{"compound": "ordered Hf₀.₇₅Ti₀.₂₅Se₂", "space_group": "R3̄m", "system": "under 4.5 GPa", "method": "rev-vdW-DF2", "volume [Å³ per atom]": 22.3}
{"compound": "Mo₂Ru₂CN", "space_group": "Pm", "method": "DFT (LDA)", "volume [Å³ per atom]": 11.2}
{"compound": "Mg₂Co₃Sn", "space_group": "R3̄m", "method": "DFT-r2SCAN", "volume [Å³ per atom]": 15.5}
{"compound": "Fe₃Pt₄Si", "space_group": "I4/mmm", "method": "DFT-PBEsol", "volume [Å³ per atom]": 13.5}
{"compound": "NiMn3Cm4O12", "space_group": "P-1", "method": "r²SCAN+U", "volume [Å³ per atom]": 11.6}
{"compound": "CdI2-type silicon(IV) sulfide", "system": "+0.75% uniaxial strain parallel to [112̄0]", "expt.": "unstrained SiS2 (I-42d): volume = 21.34 Å³/atom (diffraction)", "method": "optB88-vdW", "volume [Å³ per atom]": 18.9}
{"compound": "Ti₃N₅", "space_group": "P4/mmm", "method": "DFT-r2SCAN", "volume [Å³ per atom]": 10.5}
{"compound": "Hf(CO₃)₂ (hafnium(IV) carbonate)", "space_group": "Pa3̄", "method": "r²SCAN+rVV10", "volume [Å³ per atom]": 13.3}
{"compound": "Ca₃Au₃In", "space_group": "Cmcm", "method": "DFT-r2SCAN", "volume [Å³ per atom]": 25.1}
{"compound": "C₉H₃Cl₃N₄O₅", "space_group": "P2₁", "expt.": "volume = 13.27 Å³/atom (120 K, diffraction)", "method": "r²SCAN+rVV10", "volume [Å³ per atom]": 12.7}
{"compound": "pyrochlore lanthanum stannate", "method": "DFT-r2SCAN", "volume [Å³ per atom]": 14.0}
{"compound": "NaLuMg2Cd4Te8", "space_group": "P-3m1", "method": "r²SCAN+rVV10", "volume [Å³ per atom]": 33.3}
{"compound": "ordered Cs₂CuP₀.₅Sb₀.₅", "space_group": "Amm2", "method": "PET-OMat-S (machine-learned potential)", "volume [Å³ per atom]": 37.6}
{"compound": "A15 triniobium germanide", "expt.": "volume = 17.25 Å³/atom (diffraction)", "method": "MS-B86bl", "volume [Å³ per atom]": 16.9}
{"compound": "Ga₃AsTe₃", "space_group": "Cm", "method": "r²SCAN+rVV10", "volume [Å³ per atom]": 28.3}
{"compound": "Ni₃S", "space_group": "C2/m", "system": "under 10 GPa", "method": "PET-OMAD-S (machine-learned potential)", "volume [Å³ per atom]": 10.8}
{"compound": "ScPt₂In", "space_group": "Cmcm", "method": "DFT-PBEsol", "volume [Å³ per atom]": 17.1}
{"compound": "ordered LiAgSe₀.₅Te₀.₅", "space_group": "P6̄m2", "method": "N12", "volume [Å³ per atom]": 20.5}
{"compound": "ZrHf3N4", "space_group": "Cmmm", "method": "DFT-PBEsol", "volume [Å³ per atom]": 11.4}
{"compound": "antiperovskite K₃OI", "expt.": "volume = 29.49 Å³/atom (diffraction)", "method": "r²SCAN+rVV10", "volume [Å³ per atom]": 28.9}
{"compound": "ordered Nb₂Co₂In₀.₅Ga₀.₅", "space_group": "Pmc2₁", "system": "2/2 SL", "method": "DFT-PBEsol", "volume [Å³ per atom]": 14.4}
{"compound": "Sc₂ZnAl₃", "space_group": "R3̄m", "system": "+0.75% (0001) biaxial strain", "method": "DFT-PBEsol", "volume [Å³ per atom]": 17.5}
{"compound": "vysotskite (PdS)", "space_group": "P42/m", "expt.": "volume = 17.07 Å³/atom (diffraction)", "method": "DFT-HSE06", "volume [Å³ per atom]": 17.2}
{"compound": "RbRhIrSb2", "space_group": "I-4m2", "method": "r²SCAN+rVV10", "volume [Å³ per atom]": 25.8}
{"compound": "Rb4CaF6", "space_group": "R-3c", "method": "r²SCAN+rVV10", "volume [Å³ per atom]": 19.7}
{"compound": "YScCu₂Ga₂", "space_group": "P3̄m1", "system": "under 3 GPa", "method": "DFT-HSE06", "volume [Å³ per atom]": 17.5}
{"compound": "Mg2PbGeAs4", "space_group": "I-4", "method": "DFT-PBEsol", "volume [Å³ per atom]": 26.8}
{"compound": "NaReO₄ (sodium rhenate(VII))", "space_group": "P1̄", "method": "r²SCANh", "volume [Å³ per atom]": 17.6}
{"compound": "W3CrB4", "space_group": "Imm2", "method": "DFT-PBEsol", "volume [Å³ per atom]": 9.8}
{"compound": "YScPa₂O₈", "space_group": "P4̄2m", "method": "DFT-r2SCAN", "volume [Å³ per atom]": 12.5}
{"compound": "Sc₂InAl₂", "space_group": "P4/mbm", "method": "DFT-r2SCAN", "volume [Å³ per atom]": 20.2}
{"compound": "Mn4GaAl", "space_group": "Cmmm", "method": "HSEsol", "volume [Å³ per atom]": 11.0}